Simulation summary

PBEsol predicts that fcc palladium monohydride has a magnetic moment of 0.00 μB/atom.
PBE+D3 gives a (11-20)-oriented surface of CuPt-ordered Ga0.5Al0.5As (12.1 Å thick layer) (remark: doubtful: it includes the strain energy of another functional's geometry) a surface energy of 0.84 J/m2.
r2SCAN+rVV10 gives Cs2LiAlCl6 [Fm-3m] a volume of 24.9 Å³/atom.
PBEsol gives zinc-blende CdSe [F-43m] (+2.4% biaxial strain in the (111) plane) an electron effective mass of 0.05 m_e. In experiments on CdSe (F-43m), the electron mass is 0.119 m_e (film, doped, 10.5 nm, 4.2 K, cyclotron resonance).
r2SCAN+rVV10 predicts that Ba2W3As3 [P-6m2] has a magnetic moment of 0.00 μB/atom.
r2SCAN predicts that CuVO3 [Cmcm] has a density of 3.90 g/cm³, an energy above competing phases of 71 meV/atom and a cohesive energy of 5.26 eV/atom.
LAK gives MgPbSnSe3 [P3m1] a hole mass (harmonic mean over directions) of 0.215 m_e.
r2SCAN gives LaAuOF2 [Pnma] a magnetic moment of 0.00 μB/atom.